Calculated properties

| formula | symmetry | case | theory | remark | result | measured |
|---|---|---|---|---|---|---|
| Ca5Ga2N4 | Cmce | - | DFT-r2SCAN | - | C_v(50 K) 40 J/(mol K); C_v(100 K) 112 J/(mol K); C_v(200 K) 199 J/(mol K); C_v(298 K) 233 J/(mol K); C_v(600 K) 263 J/(mol K); C_v(1000 K) 271 J/(mol K) | - |
| Bi2O2Se | I4/mmm | at 10 GPa | PET-OMAD-S (machine-learned potential) | - | entropy S at T = 298.15 K 152.05 J/(mol K) | Bi2O2Se (I4/mmm): standard entropy = 180 J/(mol K) (at 298 K, from decomposition pressures) |
| Sc4IrZn2Al | R-3m | - | DFT-r2SCAN | - | energy above the convex hull 6 meV per atom; cohesive energy (E_coh) 4.36 eV atom⁻¹; N(E_F) 0.53 per eV per atom; unrenormalised electronic heat capacity coefficient 10.08 mJ/(mol K²); D_calc 6.07 g/cm^3; formation energy with SOC -0.638 eV atom⁻¹ | - |
| Fe2Co | P21/m | - | DFT-r2SCAN | - | energy above the convex hull 64 meV per atom; cohesive energy (E_coh) 4.79 eV atom⁻¹; N(E_F) 0.36 per eV per atom; unrenormalised electronic heat capacity coefficient 2.58 mJ/(mol K²); D_calc 8.25 g/cm^3 | - |
| Ir2ZnAl | P4/mmm | - | DFT-r2SCAN | - | energy above the convex hull 24 meV per atom; cohesive energy (E_coh) 5.48 eV atom⁻¹; N(E_F) 0.22 per eV per atom; unrenormalised electronic heat capacity coefficient 2.12 mJ/(mol K²); D_calc 14.72 g/cm^3; formation energy with SOC -0.630 eV atom⁻¹ | - |
| CaMgPb | Pnma | - | DFT-r2SCAN | - | energy above the convex hull 0.0 meV per atom; cohesive energy (E_coh) 2.78 eV atom⁻¹; N(E_F) 0.04 per eV per atom; unrenormalised electronic heat capacity coefficient 0.27 mJ/(mol K²); D_calc 5.42 g/cm^3; formation energy with SOC -0.592 eV atom⁻¹ | - |
| Sc3Sn2 | P4/mbm | - | DFT-r2SCAN | - | energy above the convex hull 111 meV per atom; cohesive energy (E_coh) 4.36 eV atom⁻¹; N(E_F) 0.96 per eV per atom; unrenormalised electronic heat capacity coefficient 11.35 mJ/(mol K²); D_calc 5.19 g/cm^3; formation energy with SOC -0.636 eV atom⁻¹ | - |
| Co3Pt7 | C2/m | - | DFT-r2SCAN | - | energy above the convex hull 22 meV per atom; cohesive energy (E_coh) 5.52 eV atom⁻¹; N(E_F) 0.84 per eV per atom; unrenormalised electronic heat capacity coefficient 19.8 mJ/(mol K²); D_calc 17.98 g/cm^3; formation energy with SOC -0.108 eV atom⁻¹ | - |
| Ga3AlP2As2 | Cmm2 | - | DFT-PBEsol | - | lowest zone-centre optic mode frequency (negative when imaginary) 77.58 cm-1; mean linear expansion coefficient α at 300 K 4.583 ppm/°C; Grüneisen parameter at 300 K 0.617; C_p(300 K) 178.64 J/(mol K); entropy S at T = 298.15 K 228.32 J/(mol K) | - |
| Mg2Ag | I4/mmm | - | DFT-r2SCAN | - | energy above the convex hull 11 meV per atom; cohesive energy (E_coh) 2.25 eV atom⁻¹; N(E_F) 0.25 per eV per atom; unrenormalised electronic heat capacity coefficient 1.80 mJ/(mol K²); D_calc 4.48 g/cm^3 | - |
| Ti2PdZn5 | I4/mmm | - | DFT-r2SCAN | - | energy above the convex hull 45 meV per atom; cohesive energy (E_coh) 2.93 eV atom⁻¹; N(E_F) 0.34 per eV per atom; unrenormalised electronic heat capacity coefficient 6.48 mJ/(mol K²); D_calc 7.52 g/cm^3 | - |
| Y2Cu3Ga5 | Ibam | - | DFT-r2SCAN | - | energy above the convex hull 0.0 meV per atom; cohesive energy (E_coh) 3.95 eV atom⁻¹; N(E_F) 0.35 per eV per atom; unrenormalised electronic heat capacity coefficient 8.3 mJ/(mol K²); D_calc 6.96 g/cm^3 | - |
| Zr2PSe2 | R-3m | - | r2SCAN+rVV10 | - | energy above the convex hull 5 meV per atom; cohesive energy (E_coh) 5.75 eV atom⁻¹; N(E_F) 0.30 per eV per atom; unrenormalised electronic heat capacity coefficient 3.55 mJ/(mol K²); D_calc 5.50 g/cm^3 | - |
| Ba2InGa3Sn4 | P-4m2 | - | DFT-r2SCAN | - | energy above the convex hull 41 meV per atom; cohesive energy (E_coh) 3.23 eV atom⁻¹; N(E_F) 0.34 per eV per atom; unrenormalised electronic heat capacity coefficient 8.1 mJ/(mol K²); D_calc 6.29 g/cm^3; formation energy with SOC -0.424 eV atom⁻¹ | - |
| Ba3MgRh2O9 | P-3m1 | - | DFT-r2SCAN | - | energy above the convex hull 30 meV per atom; cohesive energy (E_coh) 5.03 eV atom⁻¹; N(E_F) 0.24 per eV per atom; unrenormalised electronic heat capacity coefficient 8.4 mJ/(mol K²); D_calc 6.68 g/cm^3 | - |
| CrMoP8 | C2 | - | PBEsol+DMFT | - | Sommerfeld constant 3.94 mJ/(mol K²) | - |
| MnFeNiSn | F-43m | - | DFT-r2SCAN | - | energy above the convex hull 97 meV per atom; cohesive energy (E_coh) 4.00 eV atom⁻¹; N(E_F) 0.44 per eV per atom; unrenormalised electronic heat capacity coefficient 4.16 mJ/(mol K²); D_calc 8.72 g/cm^3; formation energy with SOC -0.051 eV atom⁻¹ | - |
| LaFeRuP2 | I-4m2 | - | DFT-r2SCAN | - | energy above the convex hull 59 meV per atom; cohesive energy (E_coh) 5.31 eV atom⁻¹; N(E_F) 0.71 per eV per atom; unrenormalised electronic heat capacity coefficient 8.35 mJ/(mol K²); D_calc 7.00 g/cm^3 | - |
| Ti2TeS3 | Pm | - | r2SCAN+rVV10 | - | energy above the convex hull 44 meV per atom; cohesive energy (E_coh) 4.94 eV atom⁻¹; N(E_F) 0.24 per eV per atom; unrenormalised electronic heat capacity coefficient 3.36 mJ/(mol K²); D_calc 4.07 g/cm^3; formation energy with SOC -1.347 eV atom⁻¹ | - |
| VW2CN2 (11-20) surface | P-6m2 | 5.7 Å film | PBEsol+DMFT | - | Sommerfeld constant 9.384 mJ/(mol K²) | - |
| t-Te | - | - | r2SCAN+rVV10, quasi-harmonic to first order, at constant pressure, with the electrons' part, if any | - | C_P (r²SCAN, T = 300 K) 24.9 J/(mol K) | heat capacity = 25.5 J/(mol K) (273 to 373 K, mean over range) |
| CaZr4N5 | Immm | - | DFT-r2SCAN | - | energy above the convex hull 29 meV per atom; cohesive energy (E_coh) 6.73 eV atom⁻¹; N(E_F) 0.26 per eV per atom; unrenormalised electronic heat capacity coefficient 6.1 mJ/(mol K²); D_calc 6.37 g/cm^3 | - |
| Sc8CuIn3 | P63mc | - | DFT-r2SCAN | - | energy above the convex hull 9 meV per atom; cohesive energy (E_coh) 4.01 eV atom⁻¹; N(E_F) 0.74 per eV per atom; unrenormalised electronic heat capacity coefficient 20.9 mJ/(mol K²); D_calc 4.78 g/cm^3 | - |
| NbGeAs | P4/nmm | - | PBEsol+DMFT | - | Sommerfeld constant 2.394 mJ/(mol K²) | - |
| Y4PdSe2S | P2/m | - | DFT-r2SCAN | - | energy above the convex hull 33 meV per atom; cohesive energy (E_coh) 5.36 eV atom⁻¹; N(E_F) 0.49 per eV per atom; unrenormalised electronic heat capacity coefficient 9.20 mJ/(mol K²); D_calc 5.75 g/cm^3 | - |
| MAX-phase Zr2InN | - | element: In | r2SCAN, harmonic | - | ω_upper/ω_lower of the lowest phonon gap (r2SCAN, 1 if none) 1.03; DFT-r2SCAN zero point energy 44.0 meV per atom; vibrational entropy S_vib at 298 K (r2SCAN) 112.0 J/(mol K); mean vibration frequency of indium atoms with the r²SCAN meta-GGA 109 cm-1; ⟨F⟩_In (r²SCAN) 90 N/m; 1D u_rms(In) at 0 K (r2SCAN) 0.0387 Å | - |
| PbFe2(AsO4)2(OH)2 | C2/m | - | r2SCAN+U | - | C_v(50 K) 54 J/(mol K); C_v(100 K) 129 J/(mol K); C_v(200 K) 233 J/(mol K); C_v(298 K) 292 J/(mol K); C_v(600 K) 367 J/(mol K); C_v(1000 K) 394 J/(mol K) | - |
| Ta2Ru4ZnSn | R-3m | - | HSE06, harmonic, at constant volume | - | heat capacity at 298 K in the harmonic approximation (HSE06) 186.4 J/(mol K) | - |
| amorphous Co44Fe43B13 | - | - | DFT-r2SCAN | a learned potential made the glass | vibrational entropy at 300 K 3.26 k_B per atom; vibrational zero-point energy 43.9 meV per atom | - |
| CrTaO4 | I41md | - | r2SCAN+U | - | C_v(50 K) 12.0 J/(mol K); C_v(100 K) 37.2 J/(mol K); C_v(200 K) 82.8 J/(mol K); C_v(298 K) 109.2 J/(mol K); C_v(600 K) 136.8 J/(mol K); C_v(1000 K) 144.6 J/(mol K) | - |
| Al2CrS4 | I-4 | - | DFT-r2SCAN | - | vib. entropy (50 K) 16.8 J/(mol K); vib. entropy (100 K) 53.2 J/(mol K); vib. entropy (200 K) 123.9 J/(mol K); vib. entropy (298 K) 179.9 J/(mol K); vib. entropy (600 K) 291.2 J/(mol K); vib. entropy (1000 K) 378.7 J/(mol K) | - |
| amorphous (Al2O3)0.29(TiO2)0.387(HfO2)0.323 | - | - | r2SCAN+rVV10 | a learned potential made the glass | vibrational entropy at 300 K 1.95 k_B per atom; vibrational zero-point energy 79.9 meV per atom | - |